First-principles data

| crystal | space group | case | method | remark | calculated energy gap [eV] | measured |
|---|---|---|---|---|---|---|
| Fe₂Si | P3̄m1 | under +2.25% shear between [0001] and [112̄0] | LDA (VWN) | - | 0.0 | - |
| MnSbSe2Cl | C2/m | - | HSE06 | - | 1.8 | - |
| Rb2Sc2PaSe6 | C2/m | - | HSE06 | - | 1.9 | - |
| Nb₀.₀₆₂Hf₀.₉₃₈O₂ | P2₁/c | disordered solid solution | HSE06 | - | 1.9 | - |
| CrFrS₂ | R3̄m | - | MS2 | - | 1.5 | - |
| NiCuTa | P6₃/mmc | in the TaIrNi lattice | PBEsol | - | 0.0 | - |
| ZnCs₂Ge₃S₈ | P2₁/c | geometry from r2SCAN plus rVV10 nonlocal correlation | HSE06 with spin-orbit coupling | it relaxed far from the starting structure | 3.2 | ZnCs2Ge3S8 (phase not stated): band gap 3.32 eV |
| PtNi | P3m1 | - | HSE06 | - | 0.0 | Pt0.5Ni0.5 (alloy, disordered fcc, Fm-3m): band gap 0 eV (a metal, no gap) |
| Cu₆Co₃TiZr₂ | Fmmm | (001)-plane biaxial strain: +1.6% | HSE06 | - | 0.0 | - |
| MnBiSe₂ | R3̄m | - | HSE06 | - | 0.0 | - |
| RbHI2 | I4/mcm | - | HSE06 | - | 4.8 | - |
| Au₂KSbS₄ | I222 | - | HSE06 | - | 1.7 | - |
| ordered ZrPtSe₃.₅Te₀.₅ | P3m1 | - | HSE06+D3(BJ) | - | 0.0 | - |
| NaN₃ | R3̄m | - | PBEsol | - | 4.0 | - |
| ordered Ca₂MgSb₁.₅As₀.₅ | Cm | in the Sr₄Mg₂Sb₃As lattice | PBEsol+D3 | - | 0.9 | - |
| GeSi₅C₅Sn | Pmm2 | - | r²SCAN | - | 0.0 | - |
| Ti₂Nd₂O₅Se₂ | I4/mmm | - | HSE06 | 4f levels left out | 1.3 | - |
| ordered Ba₀.₇₅Sr₀.₂₅Te | Cmmm | - | HSE06 | - | 2.3 | - |
| CdCl₂ | R3̄m | - | HSE06 | - | 4.9 | band gap 6.4 eV (single crystal, near-normal-incidence reflectance) |
| Cd₂SrK₂Se₄ | C2/m | - | r2SCAN+rVV10 | - | 1.6 | - |
| TaK₃S₄ | Pnma | - | HSE06 | - | 3.7 | - |
| C₁₇H₁₆BrNO₃S | P1̄ | - | HSE06 | - | 4.1 | - |
| PtNiMo₅Ti | Pmm2 | in the TiTa₅NiPt lattice | HSE06 | - | 0.0 | - |
| MoV₂TiO₆ | R3 | (112̄0)-plane biaxial strain: -2.4% | PBEsol | - | 0.0 | - |